hexagonal CsC8 (P6/mmm); r²SCAN; superconducting temperature at other mu star (0.10): 0.72 K; superconducting temperature at other mu star (0.16): 0.00 K
orthorhombic Ba2Gd(CO3)2F3 (Pbcn); r²SCAN; mean Bader charge (Ba): 1.72 e; mean Bader charge (Gd): 2.28 e; mean Bader charge (C): 2.36 e; mean Bader charge (O): -1.33 e; mean Bader charge (F): -0.83 e
monoclinic HgCd2Se3 (Cc); HSE06+SOC; undoped conductivity over relaxation time (600 K): 0.0014 ×10¹⁸ per Ω m s; undoped conductivity over relaxation time (900 K): 0.036 ×10¹⁸ per Ω m s
monoclinic CaMg3Se4 (Cm), under 3 GPa; r²SCAN+D4; mean electronic relative permittivity: 4.619; long-wavelength refractive index (mean over directions): 2.149
Mg3ZnO4 (R-3m); HSE; calculated smallest direct gap: 5.133 eV
tetragonal MnCoGa2 (P4/mmm); r²SCAN; net magnetic moment: 0.00 μB per atom [expt.: MnCoGa2 (Fm-3m): saturation moment per atom = 0.335 μB (5 K, magnetometry)]
tetragonal KCrBr2F (P4/mmm); HSE; calculated least direct gap: 2.76 eV
CaH2Cl6 (C2/c); r²SCAN+rVV10 shifted to the HSE06 gap; onset of direct absorption at 1 per μm: 5.53 eV; calculated onset above band gap: 0.85 eV; onset of direct absorption at 10 per μm: 5.60 eV; direct absorption at 589 nm: 0.00 per μm; efficiency of an ideal solar cell 0.5 μm thick by direct absorption: 0.0 %
monoclinic Co3Sn5Sb (P2/m); r²SCAN; states at the Fermi level: 0.45 per eV per atom
fcc Fe (Fm-3m), uniaxially strained by -1% along [110]; r²SCAN; volume: 12.3 Å³ per atom [expt.: unstrained Fe (Fm-3m): volume = 11.58 Å³/atom (diffraction)]
orthorhombic Zr2Ga3(120) (Fdd2); r²SCAN+rVV10; surface energy: 1.88 J/m²
LuCo2BGe (I4mm), on the lattice of LaCo2BGe; HSE; density of states within about 0.2 eV of the Fermi level: 0.345 states/eV per atom
UTiNb2O10 (Fddd), at 300 K; r²SCAN; lattice thermal conductivity within one 100 nm grain (a): 2.8 W/(m K); lattice thermal conductivity within one 100 nm grain (b): 2.6 W/(m K); lattice thermal conductivity within one 100 nm grain (c): 1.9 W/(m K)
orthorhombic SiSeS (Ima2), holes; r²SCAN+SOC; Seebeck coefficient at 300 K (doping 1e+18 per cm³): 646 μV/K; Seebeck coefficient at 300 K (doping 1e+19 per cm³): 448 μV/K; Seebeck coefficient at 300 K (doping 1e+20 per cm³): 253 μV/K; Seebeck coefficient at 300 K (doping 1e+21 per cm³): 77 μV/K
monoclinic ordered FeAl1.5Ga0.5 (C2), +0.5% (001) biaxial strain; r²SCAN; lattice constant a: 4.606 Å; lattice constant b: 7.774 Å; lattice constant c: 4.815 Å; density: 5.740 g/cm³; mean distance to the nearest neighbour: 2.482 Å; shortest distance from Ga to its first shell of neighbours: 2.493 Å
SmLuS3 (Cmcm); r²SCAN shifted to the HSE06 gap; refractive index at long wavelengths: 2.56; electronic permittivity: 6.57; refractive index at 589 nm: 2.75; birefringence at long wavelengths: 0.091; birefringence at 589 nm: 0.125; onset of direct absorption at 1 per μm: 2.59 eV
tetragonal Ti3Mo2Al (P4/mmm), Ti_Mo^{×} center, cell size N_atoms = 24; r²SCAN; mean outward shift of the defect site's first shell of neighbours: 0.023 Å; largest shift of a host atom: 0.164 Å
orthorhombic Cu4In3Sn (Pmm2); r²SCAN; interband ε2 (0.5 eV): 149; interband ε2 (0.75 eV): 67; interband ε2 (1 eV): 32; interband ε2 (1.25 eV): 17; interband ε2 (1.5 eV): 16; interband ε2 (2 eV): 22
triclinic C4H4Cl2 (P-1); HSE06+D3; volume: 13.9 Å³ per atom
InAlS2 (I4/mcm); SG4; lowest optical phonon at the zone centre (negative if imaginary): 42.12 cm⁻¹
monoclinic Nb2Pd5Pt5 (C2/m); r²SCAN; states at the Fermi level: 0.49 per eV per atom
monoclinic Ba2AgB2S6 (C2/m); GGA-PBEsol; density of states within about 0.4 eV of the Fermi level: 0.144 states/eV per atom
Ag2ZnCoF6 (P21/c); r²SCAN+U; largest spin moment within a sphere: 2.65 μB; best other order less best altermagnet: -0.2 meV per magnetic atom
SrAg2F6 (P21/m); r²SCAN; electron mass (along b): 6.0 m_e; electron mass (along a): 11 m_e